Computed values

We ran r2SCAN meta-GGA on Ba6Mg23In (Fm-3m) and found that its log moment slope with log volume is 1.03 and its hydrostatic bulk modulus is 26.5 GPa.
We ran r2SCAN meta-GGA on MgCo$_3$Al$_2$ (#123) and found that its log moment slope with log volume is 13.2 and its hydrostatic bulk modulus is 117 GPa.
When CoNiSi (#62) is calculated with r2SCAN meta-GGA, the log moment slope with log volume is 1.96 and the hydrostatic bulk modulus is 208 GPa.
We ran r2SCAN meta-GGA on CoIr$_3$ (#12) and found that its log moment slope with log volume is 1.10 and its hydrostatic bulk modulus is 319 GPa.
When CaLa$_4$Zn$_5$ (#123) is calculated with r2SCAN meta-GGA, the log moment slope with log volume is 2.82 and the hydrostatic bulk modulus is 45.2 GPa.
When Fe(H2PO4)3 (R-3c) is calculated with r²SCAN+U, the log moment slope with log volume is 0.01 and the hydrostatic bulk modulus is 40.0 GPa.
We ran r2SCAN meta-GGA on MnRh4AuGa2 (P4/mmm) and found that its log moment slope with log volume is 0.47 and its hydrostatic bulk modulus is 200 GPa.
When MnFeAl2 (I4/mmm) is calculated with r2SCAN meta-GGA, the log moment slope with log volume is 0.92 and the hydrostatic bulk modulus is 119 GPa.
When MnPt$_5$Cu$_2$ (#139) is calculated with r2SCAN meta-GGA, the log moment slope with log volume is 0.41 and the hydrostatic bulk modulus is 218 GPa.
When V6Mo3Cr (P21/m) is calculated with r2SCAN meta-GGA, the log moment slope with log volume is 11.4 and the hydrostatic bulk modulus is 167 GPa.
We ran r²SCAN+U on NiMn$_4$O$_8$ (#12) and found that its log moment slope with log volume is 0.10 and its hydrostatic bulk modulus is 72.0 GPa.
We ran r2SCAN meta-GGA on Ti$_2$VPt (#40) and found that its log moment slope with log volume is 5.04 and its hydrostatic bulk modulus is 170 GPa.
We ran r2SCAN meta-GGA on ScNbGe (#139) and found that its log moment slope with log volume is 0.12 and its hydrostatic bulk modulus is 118 GPa.
We ran r2SCAN meta-GGA on La2FeCoGe4 (Amm2) and found that its log moment slope with log volume is 0.88 and its hydrostatic bulk modulus is 93.3 GPa.
We ran r2SCAN meta-GGA on La$_2$CoGa$_4$Sn$_2$ (#139) and found that its log moment slope with log volume is 4.14 and its hydrostatic bulk modulus is 69.4 GPa.
When Bi$_2$MnSbO$_8$ (#65) is calculated with r²SCAN+U, the log moment slope with log volume is 0.54.
We ran r2SCAN meta-GGA on HfNiRh$_2$ (#123) and found that its log moment slope with log volume is 3.83 and its hydrostatic bulk modulus is 213 GPa.
When Fe$_2$Rh$_4$ZnGa (#123) is calculated with r2SCAN meta-GGA, the log moment slope with log volume is 0.24 and the hydrostatic bulk modulus is 217 GPa.
We ran r2SCAN meta-GGA on Ti4IrBi2 (#140) and found that its log moment slope with log volume is 2.72 and its hydrostatic bulk modulus is 86.1 GPa.
When Ba5Au (P4/mmm) is calculated with r2SCAN meta-GGA, the log moment slope with log volume is 0.00 and the hydrostatic bulk modulus is 12.4 GPa.
We ran r2SCAN meta-GGA on Ba$_8$In$_2$Sn (#12) and found that its log moment slope with log volume is 1.53 and its hydrostatic bulk modulus is 14.0 GPa.
We ran r2SCAN meta-GGA on La$_2$FeGe$_2$ (#12) and found that its log moment slope with log volume is 0.47 and its hydrostatic bulk modulus is 64.9 GPa.
We ran r2SCAN meta-GGA on Ta4FeGa (P4/mcc) and found that its log moment slope with log volume is 2.45 and its hydrostatic bulk modulus is 202 GPa.
When RbCoF$_3$ (#63) is calculated with r²SCAN+U, the log moment slope with log volume is 0.04 and the hydrostatic bulk modulus is 64.6 GPa. As measured, RbCoF3 (Pm-3m) has a bulk modulus of 80.1 GPa (adiabatic).